Computed values

Calculations on GdTbCu2O2Te2 in P4mm with r2SCAN yield an average volume per atom of 18.8 Å^3/atom.

With r2SCAN, we obtain for Y3Zn2Al2Ge4As in R3m an average volume per atom of 21.1 Å^3/atom.

Calculations on Ac2N2Se in C2/c with r2SCAN yield an average volume per atom of 22.1 Å^3/atom.

Calculations on Rb2HfCl4Br2 in I4/mmm with r2SCAN yield an average volume per atom of 31.2 Å^3/atom.

Calculations on CrMn2Ru in P4/mmm with r2SCAN yield an average volume per atom of 13.7 Å^3/atom.

With r2SCAN+rVV10, we obtain for Er2MgSe4 spinel an average volume per atom of 27.1 Å^3/atom.

Calculations on Pt5CuP in P4/mmm with r2SCAN yield an average volume per atom of 14.8 Å^3/atom.

With N12, we obtain for ZnSb2O6 in P-31m an average volume per atom of 11.5 Å^3/atom. Experimentally, ZnSb2O6 (P42/mnm) has a volume of 11.19 Å³/atom (diffraction).

Calculations on Pt2Ag3Au in P-3m1 with r2SCAN yield an average volume per atom of 16.4 Å^3/atom.

With r2SCAN, we obtain for La4Ti5O2S12 in Amm2 an average volume per atom of 19.8 Å^3/atom.

Calculations on Na2HTeSO5F3 in P21/c with r2SCAN yield an average volume per atom of 12.6 Å^3/atom.

Calculations on Sr4Zn in I4/m with HSE06 yield an average volume per atom of 46.0 Å^3/atom.

With r2SCAN, we obtain for Ba24Nb15O60(SO4) in R3m an average volume per atom of 17.3 Å^3/atom.

With r2SCAN, we obtain for BaLaBiZrO6 in R3 an average volume per atom of 16.7 Å^3/atom.

Calculations on Zr5Mn in P4/mmm with r2SCAN yield an average volume per atom of 21.9 Å^3/atom.

Calculations on RbYS2 in P63/mmc (+1.5% biaxial strain in the (10-10) plane) with r2SCAN-L yield an average volume per atom of 27.5 Å^3/atom. As measured, unstrained RbYS2 (R-3m) has a volume of 26.95 Å³/atom (302 K, diffraction).

With r2SCAN, we obtain for Sc3CoSi3 in C2/m an average volume per atom of 16.6 Å^3/atom.

With r2SCAN, we obtain for V5CrGa2 in P-4m2 an average volume per atom of 13.9 Å^3/atom.

Calculations on n = 2 Ruddlesden–Popper Sr3Ti2O7 with r2SCAN+D3(BJ)-ATM yield an average volume per atom of 12.8 Å^3/atom. As measured, Sr3Ti2O7 (I4/mmm) has a volume of 12.92 Å³/atom (diffraction).

Calculations on MgMnCu4Zn2 in P4/mmm (-3% biaxial strain in the (100) plane) with r2SCAN yield an average volume per atom of 12.7 Å^3/atom.

Calculations on PdAuSn in F-43m with SevenNet-0 (machine-learned potential) yield an average volume per atom of 21.7 Å^3/atom.

Calculations on TiMo3SSe7 in Cm (at 4 GPa) with GFN1-xTB (tight binding) yield an average volume per atom of 18.4 Å^3/atom.

With HSE06+D3(BJ), we obtain for Hf2PtS4Se2 in P3m1 an average volume per atom of 20.8 Å^3/atom.

With r2SCAN, we obtain for SrLa2Pt2 in P4/mbm an average volume per atom of 27.7 Å^3/atom.